DFT results

PbZrO3 (lead zirconium oxide) (Imma) was studied in r2SCAN meta-GGA, where its principal component of the electric field gradient at the lead site equals -7.49 ×10²¹ V/m², its (Vxx − Vyy)/Vzz at the Pb site equals 0.44, its principal component of the electric field gradient at the zirconium site equals -3.04 ×10²¹ V/m², its (Vxx − Vyy)/Vzz at the Zr site equals 0.81, its Zr NQCC (absolute value) equals 12.9 MHz and its highest zero-field quadrupole resonance frequency of the Zr nuclei equals 3.53 MHz.

Within r2SCAN meta-GGA, NbB2 (I41/amd) is found to have a principal component of the electric field gradient at the niobium site of -2.54 ×10²¹ V/m², a (Vxx − Vyy)/Vzz at the Nb site of 0.00, a Nb NQCC (absolute value) of 19.7 MHz, a highest zero-field quadrupole resonance frequency of the Nb nuclei of 3.28 MHz, a principal component of the electric field gradient at the boron site of 0.20 ×10²¹ V/m² and a (Vxx − Vyy)/Vzz at the B site of 0.28. In experiments on NbB2 (P6/mmm), the quadrupole coupling is 33.6 MHz (for Nb, for ⁹³Nb, by nuclear magnetic resonance, on a powder).

LaMn9Si4 (lanthanum manganese silicide) (I4/mcm) was studied in r2SCAN meta-GGA, where its principal component of the electric field gradient at the lanthanum site equals 0.90 ×10²¹ V/m², its (Vxx − Vyy)/Vzz at the La site equals 0.00, its La NQCC (absolute value) equals 4.47 MHz, its highest zero-field quadrupole resonance frequency of the La nuclei equals 0.959 MHz, its principal component of the electric field gradient at the silicon site equals -1.98 ×10²¹ V/m² and its (Vxx − Vyy)/Vzz at the Si site equals 0.35.

Within r2SCAN meta-GGA, Sr2Pd6InSi (C2/m) is found to have a principal component of the electric field gradient at the strontium site of 1.57 ×10²¹ V/m², a (Vxx − Vyy)/Vzz at the Sr site of 0.14, a Sr NQCC (absolute value) of 11.6 MHz, a highest zero-field quadrupole resonance frequency of the Sr nuclei of 1.93 MHz, a principal component of the electric field gradient at the indium site of -25.8 ×10²¹ V/m² and a (Vxx − Vyy)/Vzz at the In site of 0.16.

Within r2SCAN meta-GGA, LaY2Ru2 intermetallic (P4/mbm) is found to have a principal component of the electric field gradient at the lanthanum site of 12.8 ×10²¹ V/m², a (Vxx − Vyy)/Vzz at the La site of 0.00, a La NQCC (absolute value) of 63.8 MHz, a highest zero-field quadrupole resonance frequency of the La nuclei of 13.7 MHz, a principal component of the electric field gradient at the yttrium site of 2.49 ×10²¹ V/m² and a (Vxx − Vyy)/Vzz at the Y site of 0.14.

Within r2SCAN meta-GGA, Zr4NbAl3 intermetallic (I4/mcm) is found to have a principal component of the electric field gradient at the zirconium site of 3.63 ×10²¹ V/m², a (Vxx − Vyy)/Vzz at the Zr site of 0.47, a Zr NQCC (absolute value) of 15.4 MHz, a highest zero-field quadrupole resonance frequency of the Zr nuclei of 4.45 MHz, a principal component of the electric field gradient at the niobium site of 13.6 ×10²¹ V/m² and a (Vxx − Vyy)/Vzz at the Nb site of 0.00.

Sr2AuSn intermetallic (P4/mmm) was studied in r2SCAN meta-GGA, where its principal component of the electric field gradient at the strontium site equals -3.84 ×10²¹ V/m², its (Vxx − Vyy)/Vzz at the Sr site equals 0.61, its Sr NQCC (absolute value) equals 28.3 MHz, its highest zero-field quadrupole resonance frequency of the Sr nuclei equals 4.58 MHz, its principal component of the electric field gradient at the tin site equals 20.6 ×10²¹ V/m² and its (Vxx − Vyy)/Vzz at the Sn site equals 0.00.

Within r²SCAN+rVV10, Ra2US4 (radium uranium sulfide) (Pbam) is found to have a principal component of the electric field gradient at the radium site of -21.1 ×10²¹ V/m² and a (Vxx − Vyy)/Vzz at the Ra site of 0.11.